According to r²SCAN and r²SCAN+rVV10, Cs<sub>2</sub>As<sub>3</sub> (space group Fmmm, #69) (remark: has imaginary modes) has an electronic part of the relative permittivity (ε<sub>el</sub>) of 5.07, an index of refraction of 2.25, a birefringence Δn of 0.265, a below-gap reflectance of 0.148, an α<sub>el</sub> of 26.7 Å³ per formula unit and a highest polar longitudinal optical phonon frequency of 283 cm^-1. According to r²SCAN+rVV10, the (11-20) surface of In4SnSe8 (space group R3m) has a surface energy of 0.4 J m-2. At the r²SCAN level, Mg<sub>2</sub>Ir<sub>2</sub>Zn<sub>3</sub> (space group C2/m, #12) shows a density of states at the Fermi level of 0.23 per eV per atom. According to r²SCAN with the coupling to phonons, Mo2TcC (space group R-3m) (spin-orbit: if heavy) has a linear specific heat coefficient γ<sub>el</sub> (r2SCAN, incl. any SOC correction) of 15.63 mJ/(mol K²). According to PBEsol, Sc<sub>2</sub>CI<sub>2</sub> (space group P-3m1, #164) (-1.5% equibiaxial strain in (0001), other strain components zero) has a calculated VBM–CBM gap of 0.0 eV. At the r²SCAN+rVV10 level, CuAu(101) on AlN(10−10) (wurtzite structure) (remark: this method failed its lab check) shows an ideal work of separation (W<sub>sep</sub>) of 1.96 J m-2, a W<sub>adh</sub> (upper limit 2 × metal surface energy) of 1.96 J m-2 and an equilibrium contact angle of 67 °. According to isotropic Eliashberg theory in r²SCAN, Nb<sub>4</sub>MoGaAl<sub>2</sub> (space group Fmmm, #69) has a superconducting transition temperature from isotropic Eliashberg theory of 4.3 K. According to r²SCAN, Ba<sub>3</sub>Sn<sub>9</sub>Bi<sub>2</sub> (space group Immm, #71) has a reflectance (λ = 450 nm) of 65 %, a reflectance (λ = 550 nm) of 64 %, a reflectance (λ = 633 nm) of 64 % and a reflectance (λ = 650 nm) of 64 %. At the r²SCAN+rVV10 level, amorphous Ge25Sb9Se61Te5 (remark: a learned potential made the glass) shows a site-averaged Ge Born charge of 2.42 e, a site-averaged Sb Born charge of 2.65 e, a site-averaged Se Born charge of -1.35 e and a site-averaged Te Born charge of -0.22 e. At the r²SCAN+rVV10 with HSE06 band edges level, a RuB<sub>2</sub>(110) [Pmmn] contact to InGaSb<sub>2</sub>(100) [P-4m2] [zincblende (110)] (remark: this method failed a lab check: a barrier's change between two metals on one substrate) shows an E<sub>c</sub> − E<sub>F</sub> at the interface of -0.15 eV and an E<sub>F</sub> − E<sub>v</sub> at the interface of 0.26 eV. According to r²SCAN, AgCN<sub>4</sub>H<sub>4</sub> (space group P-1, #2) has an E<sub>g</sub> (r2SCAN, no SOC) of 3.09 eV. According to r²SCAN, LiCuP<sub>4</sub>O<sub>12</sub> (space group Cc, #9) has a number of electrons in occupied 3d states per Cu atom of 9.0, an occupied Cu 3d band center relative to the valence band maximum of -2.43 eV, a number of electrons in occupied 3p states per P atom of 1.1, an occupied P 3p band center relative to the valence band maximum of -5.84 eV, a number of electrons in occupied 2p states per O atom of 5.0 and an occupied O 2p band center relative to the valence band maximum of -3.11 eV. At the r²SCAN level, the Pd<sub>6</sub>Te(10-11) surface (space group R-3m, #166) (outermost layer a half layer of Te, subsurface Pd) shows a work function φ of 4.8 eV. At the PBEsol level, Ta<sub>6</sub>PtAl (space group Pm-3, #200) shows a ΔH<sub>f</sub> of -0.3 eV/atom. According to a Pourbaix diagram (r²SCAN, with tabulated energies of ions and oxides), Cs<sub>2</sub>Ir<sub>5</sub>O<sub>10</sub> (space group P2<sub>1</sub>/m, #11) (pH: 7) has an energy above the Pourbaix hull at pH = 7 and E = 1.23 V of 0.33 eV/atom, an atomic fraction lost to dissolution or gas evolution at pH 7 and 1.23 V (excluding O and H) of 29 % and a Pilling–Bedworth ratio for the O-containing solids formed at pH 7 and 1.23 V of 0.5. At the r²SCAN level, ZnZrN<sub>2</sub> (space group Pna2<sub>1</sub>, #33) shows a ΔH<sub>f</sub> of -1.1 eV/atom. According to r²SCAN + SOC, hole carriers in Ba<sub>5</sub>Nb<sub>2</sub>O<sub>9</sub>(O<sub>2</sub>) (space group C2/c, #15) has a S at carrier concentration 1e+18 cm⁻³ and T = 900 K of 726 uV/K, a S at carrier concentration 1e+19 cm⁻³ and T = 900 K of 528 uV/K, a S at carrier concentration 1e+20 cm⁻³ and T = 900 K of 329 uV/K and a S at carrier concentration 1e+21 cm⁻³ and T = 900 K of 122 uV/K. According to r²SCAN, CaY<sub>6</sub>TcSi<sub>8</sub>O<sub>28</sub> (space group P1, #1) has a ΔH<sub>f</sub> of -3.3 eV/atom. At the HSE06 + SOC level, conduction electrons in Na<sub>3</sub>In(PO<sub>4</sub>)<sub>2</sub> (space group C2/m, #12) shows a S at carrier concentration 1e+18 cm⁻³ and T = 900 K of -554 uV/K, a S at carrier concentration 1e+19 cm⁻³ and T = 900 K of -357 uV/K and a S at carrier concentration 1e+20 cm⁻³ and T = 900 K of -172 uV/K. At the r²SCAN level, Ti3Si (space group P63/mmc) shows a ρλ along the worst axis of 19.3 ×10⁻¹⁶ Ω m². According to DD-RSH-CAM, interstitial O (O<sub>i</sub>) in tin tetraborate (SnB<sub>4</sub>O<sub>7</sub>) (space group Pmn2<sub>1</sub>, #31) has a (1+/0) level relative to the valence band maximum of 1.04 eV, a (1+/0) level's depth below the conduction band minimum of 4.85 eV, a (0/2−) level relative to the valence band maximum of 3.21 eV and a (0/2−) level's depth below the conduction band minimum of 2.68 eV. According to r²SCAN and r²SCAN+rVV10, BaSnS<sub>2</sub> (space group P2<sub>1</sub>/c, #14) has an electronic part of the relative permittivity (ε<sub>el</sub>) of 6.47, an ionic contribution to the dielectric constant of 8.73, an index of refraction of 2.54, a birefringence Δn of 0.114, a below-gap reflectance of 0.190 and an α<sub>el</sub> of 17.8 Å³ per formula unit. At the PBEsol level, Li<sub>4</sub>Mg<sub>2</sub>Cd<sub>2</sub>BiSb<sub>3</sub> (space group Fmm2, #42) (remark: doubtful) shows an ε(0) of 19. According to r²SCAN, half-Heusler TiPtGe has an atomic volume of 18 Å³ per atom. At the r²SCAN level, Zr<sub>2</sub>Ta<sub>2</sub>C<sub>3</sub> (space group C2/m, #12) shows a calculated VBM–CBM gap of 0.0 eV. According to r²SCAN, PrPdSb (space group P6<sub>3</sub>/mmc, #194) has a 400–700 nm absorption cross section per volume of a sphere in water in the small-particle limit of 15 μm²/μm³ and a 700–1350 nm absorption cross section per volume of a sphere in water in the small-particle limit of 3.3 μm²/μm³. At the the Boltzmann equation for a metal (on r²SCAN's electron-phonon coupling, with PBEsol's spin-orbit correction) level, SrLa3Te4 (space group Cmmm) shows a conduction-electron mean free path at 300 K calculated with r2SCAN plus any correction for spin-orbit interaction of 5.3 nm, a phonon-limited electrical resistivity at 300 K of 39.91 micro-ohm cm, a r2SCAN resistivity of a square wire of width 8 nm at 300 K, including any spin-orbit correction of 54.5 micro-ohm cm, a τ<sub>Drude</sub> (300 K, r2SCAN, SOC-corrected where applicable) of 8.7 fs, a ratio of worst-direction to best-direction resistivity in r2SCAN, after any SOC correction of 1.26 and a minimum over directions of the phonon-limited resistivity ρ at 300 K (r2SCAN, with SOC correction if any) of 34.84 micro-ohm cm. At the HSE06 level, SnSi<sub>3</sub>Ge<sub>4</sub> (space group Pm, #6) shows a calculated max. energy gap near E<sub>F</sub> of 0.740 eV and a calculated HOMO-LUMO energy gap ΔE<sub>HL</sub> of 0.740 eV. According to r²SCAN, YCo<sub>2</sub> (space group P6/mmm, #191) has an interband part of Im ε(ω) at a photon energy of 3 eV of 17 and an interband part of Im ε(ω) at a photon energy of 5 eV of 4.8. According to r²SCAN+U, Cs2BaU2O7 (space group I4/mmm) has a conduction-band density-of-states effective mass of 8.2 m_e, a N<sub>C</sub> (300 K) of 5.9e+20 cm^-3, an energy offset of the next same-spin conduction band of 0.00 eV, a density of states effective mass of holes of 40 m_e, an effective DOS N<sub>v</sub> (T = 300 K) of 6.3e+21 cm^-3 and an energy offset ΔE to the next same-spin valence band of 0.00 eV. At the r²SCAN level, ErMoO<sub>4</sub>Cl (space group C2/m, #12) (calculated at 300 K) shows a lattice thermal conductivity of 1.8 W m-1 K-1, a κ<sub>lat</sub> without phonon-isotope scattering of 1.8 W m-1 K-1, a κ<sub>ph</sub> with boundary scattering for 100 nm grains of 1.6 W m-1 K-1, a lattice thermal diffusivity (D<sub>lat</sub>) of 0.94 mm²/s, a ρc_v of 1.94 MJ/(m³ K) and a heat-capacity-weighted phonon–phonon linewidth in per cent of frequency of 4.9. According to rVV10, C<sub>3</sub>FN (space group P2<sub>1</sub>/m, #11) has a calculated direct band gap of 4.363 eV.